Calculated properties

1. IrSn2 (space group Fm-3m, No. 225): GGA-PBE volume per atom 22.2 Å3/atom; vs experiment: volume 21.22 Å³/atom (diffraction)
2. ThFe5 (10-11) surface (space group P6/mmm, No. 191), outermost layer Fe, subsurface Fe and Fe and, on the other side, outermost layer ThFe2, subsurface Fe: r²SCAN mean E_surf 2.06 J/m2, mean surface stress (f_xx + f_yy)/2 (tension positive) 1.1 N/m
3. LiNbF6 (space group R-3, No. 148): r²SCAN C11 30.8 GPa, C12 -11.8 GPa, C13 10.4 GPa, C33 57.4 GPa, C44 23.1 GPa, C14 -6.9 GPa
4. Sr2Ca3Sb4 (100) surface (space group P21/c, No. 14), outermost layer Sb, subsurface Sr, from the bulk band edges: HSE06 surface IP 4.72 eV
5. C13H10BrN3O3 (space group P-1): r2SCAN+rVV10 electron effective mass for density of states calculations 6.4 m_0, conduction-band effective DOS at room temperature 4.1e+20 cm⁻³, splitting between the lowest and second-lowest conduction bands 0.08 eV, hole eff. mass 2.0 m_0, hole density-of-states effective mass 2.6 m_0, valence-band effective DOS at room temperature 1.1e+20 cm⁻³
6. Ba3Al2SnSi (space group Imm2, No. 44): r²SCAN n(Ba 5p) per atom summed over filled states 6.0, Ba 5p-band center vs. E_F (occupied states) -14.03 eV, n(Al 3p) per atom summed over filled states 2.6, Al 3p-band center vs. E_F (occupied states) -2.40 eV, n(Sn 5s) per atom summed over filled states 1.5, Sn 5s-band center vs. E_F (occupied states) -7.20 eV
7. SrMgAsI (space group R-3m): rVV10 bulk elastic modulus 26 GPa
8. PdCu12Au3 (space group P4/mmm, No. 123): r²SCAN reflectance (λ = 450 nm) 56 %, reflectance (λ = 550 nm) 65 %, reflectance (λ = 633 nm) 70 %, reflectance (λ = 650 nm) 72 %
9. K3Ge(OH)S3·H2O (space group P-1, No. 2): r2SCAN+rVV10 magnetization M 0.00 μB/atom
10. Bi2CuScS5 (space group Cmc21, No. 36): r²SCAN hole effective mass along [100] 0.47 m_0, m*_h,∥c 1.7 m_0
11. SnSe2(0001)/AlInN2(110) [wurtzite (10-10)] stack: r2SCAN+rVV10 with HSE06 band edges E_v(SnSe2) - E_v(AlInN2) 0.456 eV, E_c(SnSe2) - E_c(AlInN2) -0.790 eV
12. Ba3Co(CN)3 (space group P63/m, No. 176), at 300 K: r²SCAN κ_L ∥ a (within one 100 nm grain) 1.2 W m-1 K-1, lattice contribution to the thermal conductivity along b within one grain of size 100 nm 1.2 W m-1 K-1
13. Mg3Sn2O7 (space group Cmc21, No. 36): r²SCAN ΔE_hull 70 meV/atom, atomisation energy per atom 4.99 eV atom⁻¹, ρ 5.30 g/cc, formation energy per atom including spin-orbit coupling -2.356 eV atom⁻¹
14. Sc4PdAu2Ga (space group R-3m): r²SCAN bulk elastic modulus 109 GPa
15. quartz (SiO2) (space group P3221, No. 154), interstitial Na next to a substitutional C impurity at the O site: HSE06 (remark: C_O–Na_i(+3) may not be converged; the host may rearrange around C_O–Na_i(+3)) binding energy E_b for (C_O–Na_i)[3+] formed from C_O[2+] + Na_i[+] (positive means attraction) -1.60 eV
16. Sc2MgIn3 (space group Cmmm, No. 65): r²SCAN volume-normalised absorption cross-section of a small spherical particle in water over 400–700 nm 15 μm²/μm³, volume-normalised absorption cross-section of a small spherical particle in water over 700–1350 nm 5.8 μm²/μm³
17. ordered Hf0.25Zr0.25Ti0.5Ge0.5Si1.5 (space group C2, No. 5): MS2 (remark: doubtful: it includes the strain energy of another functional's geometry) mixing energy relative to HfTiGeSi3 and ZrTiGeSi3 in the C2 structure 0.172 meV/atom
18. Fe3Sn (space group P63/mmc, No. 194), -0.5% uniaxial strain along [1-100]: PBEsol+DMFT calculated band gap E_g 0.00 eV
19. eta-MgZn2 (space group P63/mmc, No. 194): r²SCAN partial DOS of Zn 3d states at E_F per eV and Zn atom 0.005
20. ordered Ge0.5Sn0.5STe (space group P-3m1, No. 164): BEEF-vdW volume per atom 26.4 Å3/atom
21. Rb2SrZn2SeS3 (space group Cm, No. 8): HLE16 CBM effective mass 0.45 m_0
22. C3H9Br2N (space group P21/c, No. 14): r2SCAN+rVV10 band gap pressure coefficient 59.2 meV/GPa, calculated volumetric deformation potential of the energy gap -0.76 eV, calculated direct band gap deformation potential ∂E_g,dir/∂ln V -0.76 eV, bulk modulus (K) 12.9 GPa
23. Ti6Sn2N (space group Fm-3m): r²SCAN d(log moment)/d(log volume) 4.72, bulk modulus (K) 137 GPa
24. Y2GaSiI2 (space group P3m1, No. 156): r2SCAN+rVV10 Fermi-level density of states g(E_F) in the presence of SOC 0.19 per eV per atom
25. Ba5PuN4H2 (space group Amm2): r²SCAN minimum plutonium–nitrogen bond distance d_min 2.20 angstrom, minimum barium–nitrogen bond distance d_min 2.56 angstrom, minimum barium–hydrogen bond distance d_min 2.83 angstrom
26. ScZrNi4Al2 (10-11) surface (space group P-6m2, No. 187), outermost layer Sc, subsurface Ni and, on the other side, outermost layer Al, subsurface Zr: r²SCAN mean E_surf 2.12 J/m2, mean surface stress (f_xx + f_yy)/2 (tension positive) 1.2 N/m
27. Y2Ni15Ga2 (space group R-3m): r²SCAN n(Y 4d) per atom summed over filled states 2.3, Y 4d-band center vs. E_F (occupied states) -2.81 eV, n(Ni 3d) per atom summed over filled states 8.8, Ni 3d-band center vs. E_F (occupied states) -2.06 eV, n(Ga 4s) per atom summed over filled states 1.3, Ga 4s-band center vs. E_F (occupied states) -7.55 eV
28. CuTiO3 (space group P-1, No. 2): r2SCAN+U modulus of elasticity in shear 69 GPa, Young's modulus (Y) 179 GPa
29. Mg3Pt5 (space group Cmmm, No. 65): r²SCAN n(Pt 5d) per atom summed over filled states 9.2, Pt 5d-band center vs. E_F (occupied states) -3.07 eV
30. ordered W0.25Mo0.75N (space group Pmm2, No. 25): optB88-vdW (remark: doubtful: it includes the strain energy of another functional's geometry) heat of formation -0.46 eV atom⁻¹
31. Na3P (space group P63cm, No. 185): r²SCAN ΔE_hull 0.0 meV/atom, atomisation energy per atom 2.12 eV atom⁻¹, ρ 1.80 g/cc; vs experiment: Na3P (Na3As type, P63/mmc): density 1.74 g/cm³ (298 K)
32. P4/mmm MnPt(110) on P63/mmc TlInS2(10-10): r2SCAN+rVV10 shortest film–substrate distance 2.39 angstrom, interface dipole potential -0.510 eV